The first electron affinity of the lutetium (Lu) atom is 0.24 eV.

The first electron affinity of gallium (Ga) is 0.30 eV.

Uranium (U)'s first electron affinity is 0.31 eV.

The element indium (In) has a first electron affinity of 0.38 eV.

The measured first electron affinity of iridium (Ir) is 1.56 eV.

What is the first electron affinity of nitrogen (N)? It is zero or negative, since the atom doesn't bind an extra electron.

Tables give the first electron affinity of nickel (Ni) as 1.16 eV.

Osmium (Os) has a first electron affinity of 1.08 eV.

Manganese (Mn) has no positive first electron affinity: its atomic anion is unbound.

Krypton (Kr) has no positive first electron affinity: its atomic anion is unbound.